Within PBEsol+DMFT, Nb3CrAl2B2 [P3m1] is found to have an electronic heat capacity coefficient γ of 11.784 mJ/(mol K²). the copper molybdenum selenide Cu2MoSe4 [P-42m] was studied in r²SCAN+rVV10, where its isochoric heat capacity (50 K) equals 57.4 J/(mol K), its isochoric heat capacity (100 K) equals 110.6 J/(mol K), its isochoric heat capacity (200 K) equals 151.2 J/(mol K), its isochoric heat capacity (298 K) equals 163.1 J/(mol K), its isochoric heat capacity (600 K) equals 171.5 J/(mol K) and its isochoric heat capacity (1000 K) equals 173.6 J/(mol K). Within DFT-r2SCAN, the Mn-Al compound MnAl5 [P-62m] is found to have an energy above hull of 62 meV/atom, a cohesive energy of 3.62 eV/atom, a states at Fermi level of 0.41 per eV per atom, an unenhanced Sommerfeld coefficient of 5.76 mJ/(mol K²) and a density of 3.53 g/cm³. Cr1 N1 O2 Ti1 [Cc] was studied in r²SCAN, quasi-harmonic to first order, at constant pressure, with the electrons' part, if any, where its heat capacity at constant pressure at 300 K by r2SCAN equals 91.0 J/(mol K). Within PBEsol+DMFT, infinite-layer LaNiO2 is found to have an electronic heat capacity coefficient γ of 29.448 mJ/(mol K²). the Y-Co-Ni-Sn compound Y2CoNi4Sn3 [P-4m2] was studied in PBEsol+DMFT, where its electronic heat capacity coefficient γ equals 66.42 mJ/(mol K²). Within PBEsol+DMFT, the V-Re compound V3Re [Fm-3m] is found to have an electronic heat capacity coefficient γ of 12.196 mJ/(mol K²). the Ni-Sn compound Ni3Sn [P6_3/mmc] was studied in PBEsol + spin-orbit coupling, where its electron phonon coupling lambda equals 0.15, its three lowest branches share of lambda equals 19 %, its superconducting temperature equals 0.00 K, its superconducting temperature anisotropic equals 0.00 K, its Sommerfeld coefficient with phonon enhancement equals 5.9 mJ/(K² mol of formula units) and its states of both spins at Fermi level equals 0.54 per eV per atom. Experimentally, it has a Sommerfeld coefficient of 9 mJ/(mol K²) (from the heat capacity, on a polycrystal). Within DFT-r2SCAN, the lanthanum platinum silicide La2Pt3Si [Pmm2] is found to have an energy above hull of 39 meV/atom, a cohesive energy of 6.14 eV/atom, a states at Fermi level of 0.53 per eV per atom, an unenhanced Sommerfeld coefficient of 7.56 mJ/(mol K²), a density of 11.01 g/cm³ and a formation energy with spin-orbit coupling of -1.179 eV/atom. Within DFT-r2SCAN, the La-Ag-In compound LaAgIn2 [Cmcm] is found to have an energy above hull of 1 meV/atom, a cohesive energy of 3.41 eV/atom, a states at Fermi level of 0.52 per eV per atom, an unenhanced Sommerfeld coefficient of 4.88 mJ/(mol K²) and a density of 7.86 g/cm³. the barium zinc chloride BaZnCl4 [Pbcn] was studied in r²SCAN+rVV10, where its isochoric heat capacity (50 K) equals 61.8 J/(mol K), its isochoric heat capacity (100 K) equals 104.4 J/(mol K), its isochoric heat capacity (200 K) equals 133.8 J/(mol K), its isochoric heat capacity (298 K) equals 142.2 J/(mol K), its isochoric heat capacity (600 K) equals 147.6 J/(mol K) and its isochoric heat capacity (1000 K) equals 148.8 J/(mol K). the Y-Zn-Ga compound Y2ZnGa3 [Imm2] was studied in DFT-r2SCAN, where its energy above hull equals 28 meV/atom, its cohesive energy equals 3.74 eV/atom, its states at Fermi level equals 0.49 per eV per atom, its unenhanced Sommerfeld coefficient equals 6.84 mJ/(mol K²) and its density equals 6.20 g/cm³. Within DFT-r2SCAN, CrMnAlB2 [Amm2] is found to have an energy above hull of 7 meV/atom, a cohesive energy of 4.93 eV/atom, a states at Fermi level of 0.39 per eV per atom, an unenhanced Sommerfeld coefficient of 4.60 mJ/(mol K²) and a density of 5.50 g/cm³. NiCu7 [Fm-3m] was studied in DFT-r2SCAN, where its isochoric heat capacity (50 K) equals 40.8 J/(mol K), its isochoric heat capacity (100 K) equals 118.4 J/(mol K), its isochoric heat capacity (200 K) equals 172.8 J/(mol K), its isochoric heat capacity (298 K) equals 186.4 J/(mol K), its isochoric heat capacity (600 K) equals 196.0 J/(mol K) and its isochoric heat capacity (1000 K) equals 198.4 J/(mol K). Ag2 Ge1 Mg1 Se4 [I-4] was studied in first-order quasi-harmonic phonons in HSE06 (with r²SCAN's k-mesh correction), where its mean linear thermal expansion at 300 K by HSE06 equals 7.9 10⁻⁶/K, its mean linear thermal expansion from 300 to 1000 K by HSE06 equals 8.4 10⁻⁶/K, its mean Grüneisen parameter at 300 K by HSE06 equals 0.75, its thermal pressure coefficient at 300 K by HSE06 equals 1.13 MPa/K, its Reuss bulk modulus at 300 K by HSE06 equals 47.0 GPa and its heat capacity at constant pressure at 300 K by HSE06 equals 190.4 J/(mol K). N4 Sb3 Th4 [Amm2] was studied in DFT-r2SCAN, where its energy above hull equals 0.0 meV/atom, its cohesive energy equals 6.20 eV/atom, its states at Fermi level equals 0.13 per eV per atom, its unenhanced Sommerfeld coefficient equals 3.5 mJ/(mol K²), its density equals 8.79 g/cm³ and its formation energy with spin-orbit coupling equals -1.603 eV/atom. the Ba-Rh compound BaRh [P6_3/mmc] was studied in r²SCAN+rVV10, where its energy above hull equals 11 meV/atom, its cohesive energy equals 4.20 eV/atom, its states at Fermi level equals 1.10 per eV per atom, its unenhanced Sommerfeld coefficient equals 5.16 mJ/(mol K²) and its density equals 5.66 g/cm³. Within DFT-r2SCAN, the copper antimonide Cu4Sb [I4/m] is found to have an energy above hull of 104 meV/atom, a cohesive energy of 3.52 eV/atom, a states at Fermi level of 0.28 per eV per atom, an unenhanced Sommerfeld coefficient of 3.35 mJ/(mol K²), a density of 9.06 g/cm³ and a formation energy with spin-orbit coupling of 0.107 eV/atom. Within DFT-r2SCAN, the Zr-Ni-Pd-Zn compound ZrNiPdZn [F-43m] is found to have an energy above hull of 71 meV/atom, a cohesive energy of 4.47 eV/atom, a states at Fermi level of 0.61 per eV per atom, an unenhanced Sommerfeld coefficient of 5.76 mJ/(mol K²) and a density of 8.81 g/cm³. As2 Hf1 Sb2 Ti3 [P3m1] was studied in DFT-r2SCAN, where its energy above hull equals 2 meV/atom, its cohesive energy equals 4.77 eV/atom, its states at Fermi level equals 0.38 per eV per atom, its unenhanced Sommerfeld coefficient equals 7.12 mJ/(mol K²), its density equals 7.51 g/cm³ and its formation energy with spin-orbit coupling equals -0.867 eV/atom. Within PBEsol+DMFT, a (001)-oriented surface of manganese aluminum silicide MnAlSi [P4/nmm] (slab thickness = 11.4 Å) is found to have an electronic heat capacity coefficient γ of 30.30 mJ/(mol K²). Co2Ir2Ni [Cm] was studied in PBEsol+DMFT, where its electronic heat capacity coefficient γ equals 32.350 mJ/(mol K²). the yttrium scandium niobium germanide YScNb2Ge2 [P4mm] was studied in DFT-r2SCAN, where its energy above hull equals 13 meV/atom, its cohesive energy equals 5.52 eV/atom, its states at Fermi level equals 0.36 per eV per atom, its unenhanced Sommerfeld coefficient equals 5.10 mJ/(mol K²) and its density equals 6.37 g/cm³. the Mg-Ru-Ga compound Mg2RuGa [P6_3/mmc] was studied in PBEsol+DMFT, where its electronic heat capacity coefficient γ equals 4.300 mJ/(mol K²). Within r²SCAN+U, O7 Si2 V2 [P-1] is found to have a vibrational entropy (50 K) of 6 J/(mol K), a vibrational entropy (100 K) of 30 J/(mol K), a vibrational entropy (200 K) of 96 J/(mol K), a vibrational entropy (298 K) of 158 J/(mol K), a vibrational entropy (600 K) of 307 J/(mol K) and a vibrational entropy (1000 K) of 434 J/(mol K). TiAlTa2C4 [P2/m] was studied in PBEsol+DMFT, where its electronic heat capacity coefficient γ equals 4.032 mJ/(mol K²). the cadmium beryllium oxide Cd2BeO3 [Cmc2_1] was studied in r²SCAN, harmonic, at constant volume, where its harmonic heat capacity at 298 K by r2SCAN equals 112.8 J/(mol K). Within PBEsol+DMFT, the yttrium chromium boride Y2Cr2B3 [C2/m] (lattice parameters set to Y2Cr2C3 values) is found to have an electronic heat capacity coefficient γ of 14.763 mJ/(mol K²). the Y-Mg-Bi compound YMgBi2 [P4/nmm] was studied in r²SCAN+rVV10, where its energy above hull equals 111 meV/atom, its cohesive energy equals 3.40 eV/atom, its states at Fermi level equals 0.27 per eV per atom, its unenhanced Sommerfeld coefficient equals 2.60 mJ/(mol K²), its density equals 7.98 g/cm³ and its formation energy with spin-orbit coupling equals -0.556 eV/atom. Within DFT-r2SCAN, BaGaSi [P63/mmc] is found to have an energy above hull of 0.0 meV/atom, a cohesive energy of 3.74 eV/atom, a states at Fermi level of 0.40 per eV per atom, an unenhanced Sommerfeld coefficient of 2.85 mJ/(mol K²) and a density of 4.87 g/cm³. the tantalum arsenide Ta2As [Pnnm] was studied in DFT-r2SCAN, where its energy above hull equals 11 meV/atom, its cohesive energy equals 6.74 eV/atom, its states at Fermi level equals 0.41 per eV per atom, its unenhanced Sommerfeld coefficient equals 2.91 mJ/(mol K²), its density equals 14.24 g/cm³ and its formation energy with spin-orbit coupling equals -0.482 eV/atom. Sr6Ag3Au [P21/m] was studied in DFT-r2SCAN, where its energy above hull equals 58 meV/atom, its cohesive energy equals 2.58 eV/atom, its states at Fermi level equals 0.75 per eV per atom, its unenhanced Sommerfeld coefficient equals 17.6 mJ/(mol K²), its density equals 4.73 g/cm³ and its formation energy with spin-orbit coupling equals -0.297 eV/atom.